First-principles data

Cs$_{2}$HfCl$_{6}$ in Fm-3m by DD-RSH-CAM with spin-orbit coupling => calculated band gap 7.51 eV [experimental value: optical gap 5.6 eV (powder, photoluminescence excitation maximum of the intrinsic 375 nm emission)]
LiCoAlSi in F-43m by DFT (r2SCAN) => calculated band gap 0.00 eV
orthorhombic CsAgCl$_{2}$ by DD-RSH-CAM with spin-orbit coupling => calculated band gap 5.71 eV [experimental value: optical gap 4.17 eV (powder, UV-vis spectrum)]
ordered Cs$_{0.5}$K$_{0.5}$I in Fm-3m by hybrid DFT (HSE06) => calculated band gap 4.60 eV
SbF$_{3}$ in C2 by DD-r2SCANH with spin-orbit coupling => calculated band gap 7.74 eV [experimental value: SbF3 (Ama2): optical gap 4.3 eV (UV-vis-NIR absorption edge)]
elpasolite Cs$_{2}$NaScF$_{6}$ in Fm-3m by hybrid DFT (HSE06) => calculated band gap 9.44 eV
rocksalt ScS, (111) biaxial strain, ε = +3% by RPBE => calculated band gap 0.00 eV [experimental value: unstrained ScS (Fm-3m): band gap 0 eV (a metal, no gap)]
TlBeF$_{3}$ in Cmc2$_{1}$ by hybrid DFT (HSE06) => calculated band gap 5.76 eV
GaBP$_{2}$ in P3m1, (0001) biaxial strain, ε = +2% by GW (G0W0 from PBE) => calculated band gap 1.22 eV
Cs3AsCl6 in Fm-3m by r2SCAN+rVV10 => calculated band gap 3.65 eV
MgC$_{2}$ in P4$_{2}$/mnm by DFT (r2SCAN) => calculated band gap 2.90 eV
K$_{2}$CoInH$_{6}$ in Fm-3m by hybrid DFT (HSE06) => calculated band gap 1.55 eV
Ge$_{2}$SnTiO$_{6}$ in R3m by HSEsol => calculated band gap 2.49 eV
Sc$_{2}$ClF$_{5}$ in P2/m by r2SCAN+rVV10 => calculated band gap 4.80 eV
AsTeI in P3m1, start: r²SCAN by GW (G0W0 from r2SCAN) => calculated band gap 1.44 eV
NaHfZrN3 in C2/m by DFT (r2SCAN) => calculated band gap 0.92 eV
Bi$_{2}$O$_{2}$(C$_{4}$O$_{4}$) in C2/m by r2SCAN+rVV10 => calculated band gap 2.43 eV
NbW$_{3}$S$_{8}$ in Pmm2, applied [100]–[001] shear of +1.5% by GFN1-xTB (tight binding) => calculated band gap 0.00 eV
TiS in P63/mmc by DFT (LDA) => calculated band gap 0.00 eV
Ca$_{3}$As$_{2}$ in P-4m2 by DD-r2SCANH with spin-orbit coupling => calculated band gap 2.67 eV
Ba$_{2}$SrY$_{4}$O$_{9}$ in R3 by BEEF-vdW => calculated band gap 3.84 eV
CdZn$_{2}$SeTe$_{2}$ in I-4m2 by HSE06@PBE => calculated band gap 1.67 eV
Rh$_{2}$CuGe in Fm-3m by DFT (r2SCAN) => calculated band gap 0.00 eV
SrMg$_{2}$N$_{2}$ in P-3m1 by B3LYP => calculated band gap 3.55 eV
SnSSe in P-3m1, (0001) biaxial strain, ε = -0.8% by PBE+D3(BJ) => calculated band gap 0.74 eV [experimental value: SnSSe (alloy, P-3m1): band gap 1.59 eV (nanostructure, diffuse reflectance)]
Li$_{3}$La$_{3}$Sb$_{4}$ in R-3m by DFT (r2SCAN) => calculated band gap 0.06 eV
BaZnPb in P63/mmc by DFT (r2SCAN) => calculated band gap 0.00 eV
Ti$_{4}$V$_{2}$CN in P-3m1 by DFT-PBEsol => calculated band gap 0.00 eV
RbIn$_{4}$Br$_{5}$ in P4 by hybrid DFT (HSE06) => calculated band gap 2.34 eV
Sr2LuTa3O11 in P21/m by hybrid DFT (HSE06) => calculated band gap 5.55 eV
AsOBr in C2 by hybrid DFT (HSE06) => calculated band gap 3.67 eV
zincblende CuI by DFT-PBE => calculated band gap 1.08 eV [experimental value: band gap 3.1 eV (approximate value)]